TeSe₂ (space group C2) was studied in r2SCAN with spin–orbit coupling (remark: The undoped crystal's own electrons and holes change the coefficient by 10 μV/K or more up to 10¹⁹ per cm³ at 900 K, and the second set's often at heavier doping and lower temperature too. Those values hang on the gap, and on giving electrons and holes the same relaxation time. r2SCAN usually makes a gap too narrow. HSE06 gives these bands a gap of 1.05 eV), where its undoped Seebeck coefficient (600 K) equals -79 μV/K and its undoped Seebeck coefficient (900 K) equals 26 μV/K.
Within hybrid DFT (HSE06), UReB₃ (space group P6₃/mmc) ((0001) biaxial strain, ε = +1.2%) is found to have a density of states within about 0.2 eV of the Fermi level of 0.289 states/eV per atom, an energy relative to the unstrained cell of 6.858 meV/atom and a mean in-plane stress, positive in tension of 7.792 GPa.
Within DFT (r2SCAN), Ca₃Zn₂Ge₄ (space group C2/m) is found to have a mean Bader basin volume (Ca) of 14.2 Å³, a mean Bader basin volume (Zn) of 17.2 Å³ and a mean Bader basin volume (Ge) of 28.3 Å³.
Within r2SCAN with spin–orbit coupling, orthorhombic perovskite SrPbO₃ (remark: The undoped crystal's own electrons and holes change the coefficient by 10 μV/K or more up to 10¹⁹ per cm³ at 900 K, and the second set's often at heavier doping and lower temperature too. Those values hang on the gap, and on giving electrons and holes the same relaxation time. r2SCAN usually makes a gap too narrow) is found to have a undoped Seebeck coefficient with scattering by density of states (600 K) of -824 μV/K and a undoped Seebeck coefficient with scattering by density of states (900 K) of -563 μV/K.
Within r2SCAN shifted to the HSE06 gap, ecandrewsite (ZnTiO₃) is found to have a refractive index at 589 nm (across c) of 2.32 and a refractive index at 589 nm (along c) of 2.15.
Within r2SCAN+rVV10, PtSe₂ (space group R3̄m) is found to have a volume of 22.6 Å³/atom. When PtSe2 (P-3m1) is measured, the volume is 20.18 Å³/atom (diffraction).
W₆MoCr (space group P4/mmm) was studied in DFT (r2SCAN), where its states at Fermi level with spin-orbit coupling equals 0.46 per eV per atom.
Within DFT (r2SCAN), Mg₄Ag₅Sn (space group P4/mmm) is found to have a reflectance (450 nm) of 77 %, a reflectance (550 nm) of 78 %, a reflectance (633 nm) of 76 % and a reflectance (650 nm) of 75 %.
Within PET-OMat-S (machine-learned potential), Zn2Ni3Si (space group R-3m) is found to have an elastic constant C44 of 65.80 GPa, a Poisson's ratio (Hill average) of 0.303, a longitudinal speed of sound in a polycrystal of 5.661 km/s, a transverse speed of sound in a polycrystal of 3.008 km/s and an elastic Debye temperature of 432.6 K.
Ca2B2SiO7 (space group P-421m) (+1% uniaxial strain along [100]) was studied in DFT (PBEsol) (remark: doubtful), where its hole mass (harmonic mean over directions) equals 3.497 m_e.
The Hᵢ defect in CaGeSiO₅ (space group C2/c) (growth conditions giving the lowest defect formation energy) was studied in r2SCAN with HSE06 band edges (remark: further charges may be stable), where its formation energy with Fermi level at valence band top (charge +1) equals -1.93 eV and its formation energy with Fermi level at valence band top (charge -1) equals 7.13 eV.
Within r2SCAN+U shifted to the HSE06 gap, KNa₂CeBr₆ (space group R3) is found to have a refractive index at long wavelengths of 1.61, an electronic permittivity of 2.59, a refractive index at 589 nm of 1.63, a birefringence at long wavelengths of 0.001, a birefringence at 589 nm of 0.001 and a Abbe number of 50.
La2ZnTi2O8 (space group P-4m2) (at 300 K) was studied in DFT (r2SCAN), where its frequency below which heat is carried in 100 nm grains (50%) equals 95 cm-1 and its frequency below which heat is carried in 100 nm grains (90%) equals 349 cm-1.
The Ti_{Hf}–Mg_{Hf} pair in polar orthorhombic HfO₂ (space group Pca2₁) was studied in DFT (r2SCAN), where its binding energy (positive if they attract) (Mg_Hf(-2) + Ti_Hf(0) → Mg_Hf–Ti_Hf(-2)) equals 0.23 eV and its binding energy (positive if they attract) (Mg_Hf(-2) + Ti_Hf(-1) → Mg_Hf–Ti_Hf(-3)) equals -0.22 eV.
the interface between NiAl (110) and rock salt-type TaN (001) was studied in r2SCAN+rVV10, where its contact angle equals 75.2 degrees and its spacing equals 2.05 Å.
Within r2SCAN+rVV10 with HSE06 band edges, the V_{Mg} defect in Mg₃Se₂S (space group Cc) (Wyckoff position 4a at (0.02, 0.42, 0.01), chemical potentials most favourable to the defect) (remark: further charges may be stable) is found to have a formation energy with Fermi level at valence band top (charge +4) of 1.93 eV, a formation energy with Fermi level at valence band top (charge +3) of 1.20 eV, a formation energy with Fermi level at valence band top (charge +2) of 1.00 eV, a formation energy with Fermi level at valence band top (charge 0) of 3.17 eV, a formation energy with Fermi level at valence band top (charge -1) of 3.79 eV and a formation energy with Fermi level at valence band top (charge -2) of 6.17 eV.